Simulation summary

We ran r2SCAN meta-GGA on V2Ga2Al7 (space group C2/m) and found that its nearest neighbours (Ga–Al) is 2.57 Å and its nearest neighbours (V–Al) is 2.57 Å. When C8H13NO5S (space group Cmc21) is calculated with r2SCAN+rVV10, the electron mass (along a) is 4.8 m_e, the electron mass (along c) is 5.3 m_e and the electron mass (along b) is 7.7 m_e. We ran r2SCAN meta-GGA on Sc2TiMnSi2 (space group P-4m2) and found that its interband ε2 (0.5 eV) is 36, its interband ε2 (0.75 eV) is 32, its interband ε2 (1 eV) is 25, its interband ε2 (1.25 eV) is 22, its interband ε2 (1.5 eV) is 25 and its interband ε2 (2 eV) is 17. We ran r2SCAN meta-GGA on LaInIrO6 (space group P-31c) and found that its shear modulus is 45.6 GPa, its Young's modulus is 123 GPa, its Poisson ratio is 0.34, its density is 7.01 g/cm³, its hydrostatic bulk modulus is 124 GPa and its universal anisotropy index is 0.72. We ran HSE06 hybrid DFT on ZrMo2Si6 (space group C222) and found that its volume is 14 Å³/atom. When MnPd4In (space group C2/m) is calculated with r2SCAN meta-GGA, the quadrupole coupling size (In) is 39.5 MHz and the highest NQR line (In) is 6.20 MHz. We ran r2SCAN meta-GGA on La3Rh2Si4 (space group C2/m) (remark: metallic, and in good metals electrons carry most of the heat) and found that its bulk over shear modulus is 2.33, its longitudinal sound speed is 4.96 km/s, its transverse sound speed is 2.59 km/s, its mean sound speed is 2.90 km/s, its Debye temperature is 309 K and its minimum lattice thermal conductivity is 0.72 W/(m K). We ran PET-MAD-S 1.6 (machine-learned potential) on Sc2GaC (space group R3m) and found that its volume is 17 Å³/atom. When the (10-12) face of Fe3Al2Ge (space group P63/mmc) is calculated with r2SCAN meta-GGA, the work function is 4.2 eV. We ran r2SCAN meta-GGA on La5Nb2O12 (space group C2/m) and found that its distance to the next valence band of its spin is 2.30 eV. We ran r2SCAN meta-GGA on SrReO2N (space group Pmma) and found that its states at Fermi level with spin-orbit coupling is 0.25 per eV per atom. When CaNiSiN (space group P4/nmm) is calculated with r2SCAN meta-GGA, the states at the Fermi level is 0.23 per eV per atom. We ran Stillinger-Weber (force field) on Hg2SSe (space group Pmn21) and found that its lowest optical phonon at the zone centre (negative if imaginary) is 48.69 cm⁻¹. When AgAu5 (space group P-62m) is calculated with r2SCAN meta-GGA, the bulk modulus is 143 GPa. When BaHfAs2 (space group P63/mmc) is calculated with r2SCAN meta-GGA, the lattice constant a is 4.064 Å, the lattice constant c is 14.77 Å, the density is 7.323 g/cm³ and the mean distance to the nearest neighbour is 2.882 Å. We ran DFT (PBEsol) on In3WO3F3 (space group R3) and found that its volume is 17 Å³/atom. When Sn3GeS2Se6 (space group P3m1) (-2.4% uniaxial strain along [1-100]) is calculated with r2SCAN+D3(BJ), the lattice constant c is 24.70 Å, the density is 5.493 g/cm³, the mean distance to the nearest neighbour is 2.597 Å, the shortest distance from Sn to its first shell of neighbours is 2.560 Å, the longest distance from Sn to its first shell of neighbours is 2.686 Å and the mean transverse strain is 0.686 %. When Ti2Mn3Si4 (space group Cmce) is calculated with r2SCAN meta-GGA, the states at the Fermi level is 0.51 per eV per atom. When LaTa3O9 (space group Pnma) is calculated with HSE06 hybrid DFT, the theoretical widest gap near the Fermi level is 4.265 eV and the theoretical gap between filled and empty levels is 4.265 eV. When LaTa3O9 (perovskite) is measured, the band gap is 3.87 eV. We ran DFT (PBEsol) on ScTl2SbTe4 (space group P2/m) and found that its theoretical gap between filled and empty levels is 0.000 eV. When Ca6CuIn5 (space group Cmmm) is calculated with r2SCAN meta-GGA, the mean Bader basin volume (Ca) is 15.5 Å³, the mean Bader basin volume (Cu) is 32.7 Å³ and the mean Bader basin volume (In) is 40.5 Å³. When Ni7P3 (space group R-3) is calculated with r2SCAN meta-GGA, the plasma frequency is 2.68 eV, the rms Fermi velocity is 2.66 ×10⁵ m/s, the resistivity times mean free path is 19.4 ×10⁻¹⁶ Ω m², the lowest plasma frequency is 2.59 eV, the highest plasma frequency is 2.86 eV and the resistivity times mean free path along best axis is 17.4 ×10⁻¹⁶ Ω m². When lithium oxide (space group Pnma) (ε_biax = -3% in the (100) plane) is calculated with GLLB-SC, the theoretical band gap is 10.2 eV. When unstrained Li2O (Fm-3m) is measured, the optical gap is 6.6 eV (optical absorption). When HfTiSe4 (space group C2/m) is calculated with r2SCAN+rVV10, the formation energy is -1.4 eV/atom. When Ca2Au3Ga4Al (space group P-4m2) is calculated with r2SCAN meta-GGA, the unscreened plasma energy of free electrons is 5.85 eV, the least unscreened plasma energy over polarisations is 5.14 eV, the lowest plasmon is 12.75 eV, the plasmonic quality −ε1/ε2 at 633 nm is 0.30, the sunlight absorbed by an opaque piece is 33 % and the daylight through a 10 nm film is 33 %. We ran DFT (PBEsol) on Ru3Zn2Si (space group Cmmm) (lattice fixed to that of Ru3Al2Si) and found that its lowest optical phonon at the zone centre (negative if imaginary) is 64.00 cm⁻¹. When chromium(II) sulfide (space group P63/mmc) is calculated with DFT (PBEsol) (remark: not the ground state; without LO-TO splitting), the highest zone-center phonon frequency is 326 cm-1. We ran r2SCAN meta-GGA on germanium dioxide (space group Ama2) and found that its strongest Raman line is 405 cm-1, its strongest Raman line percent of area is 79, its strongest Raman line efficiency is 250 ×10⁻⁹ per cm per sr, its total Raman efficiency is 310 ×10⁻⁹ per cm per sr and its mean electronic permittivity is 2.60. Measurements on GeO2 (P42/mnm) find an electronic permittivity of 4.4 (along c). When Mn2Co21B6 (space group Fm-3m) (ε_biax = -0.75% in the (001) plane) is calculated with r2SCAN meta-GGA (remark: doubtful), the volume is 10 Å³/atom. We ran r2SCAN meta-GGA on SrAg2GeS4 (space group I222) and found that its elastic constant (C44) is 19.1 GPa, its elastic constant (C55) is 19.8 GPa and its elastic constant (C66) is 19.2 GPa. When CrCm2O6 (space group C2/c) is calculated with r2SCAN meta-GGA, the nearest neighbours (Cr–O) is 1.63 Å and the nearest neighbours (Cm–O) is 2.31 Å. We ran DFT (PBEsol) on Ag2CuSn2 (space group I4mm) and found that its volume is 19 Å³/atom.